DFT results

We ran DFT-r2SCAN on C₁₅H₁₈N₄O₃ in P2₁, No. 4 and found that its r2SCAN gap without the coupling is 3.40 eV.
When Ag2WS4 in I-42m is calculated with DFT-r2SCAN, the r2SCAN gap without the coupling is 1.47 eV.
When O₃PbRb₂ in Pnma, No. 62 is calculated with DFT-r2SCAN, the r2SCAN gap without the coupling is 1.87 eV.
When RbH in Pm-3m is calculated with DFT-r2SCAN, the r2SCAN gap without the coupling is 2.94 eV. In experiments on RbH (Fm-3m), the optical gap is 4.91 eV (at an unstated temperature, by optical transmission).
We ran DFT-r2SCAN on Ca₂Na₃NbSe₆ in C2/m, No. 12 and found that its r2SCAN gap without the coupling is 0.87 eV.
We ran DFT-r2SCAN on Br₆Cs₂Cu₂Mg in C2/m, No. 12 and found that its r2SCAN gap without the coupling is 1.65 eV.
We ran DFT-r2SCAN on AtBa₂Br₃ in P4̄m2, No. 115 and found that its r2SCAN gap without the coupling is 4.24 eV.
We ran DFT-r2SCAN on lautarite Ca(IO3)2 in P21/c and found that its r2SCAN gap without the coupling is 4.14 eV.
When diindium tritelluride in Cc, No. 9 is calculated with DFT-r2SCAN, the r2SCAN gap without the coupling is 0.89 eV. In experiments on In2Te3 (F-43m), the band gap is 1.2 eV.
We ran DFT-r2SCAN on LiAgV2O4F4 in P2/c and found that its r2SCAN gap without the coupling is 1.99 eV.
When AuSeSrTe₂Y in Cmcm, No. 63 is calculated with DFT-r2SCAN, the r2SCAN gap without the coupling is 1.05 eV.
When C₉H₂₀N₄ in Cmc2₁, No. 36 is calculated with DFT-r2SCAN, the r2SCAN gap without the coupling is 5.23 eV.
We ran DFT-r2SCAN on Ag₂O₄RbV in I4̄2m, No. 121 and found that its r2SCAN gap without the coupling is 1.74 eV.
When C₁₆H₁₀Br₂F₄N₂ in P1̄, No. 2 is calculated with DFT-r2SCAN, the r2SCAN gap without the coupling is 3.01 eV.
When spinel MgS₄Y₂ is calculated with DFT-r2SCAN, the r2SCAN gap without the coupling is 2.27 eV. As measured, MgS4Y2 (monoclinic) has a band gap of 2.38 eV.
We ran DFT-r2SCAN on zinc selenite in Pnma, No. 62 and found that its r2SCAN gap without the coupling is 4.19 eV.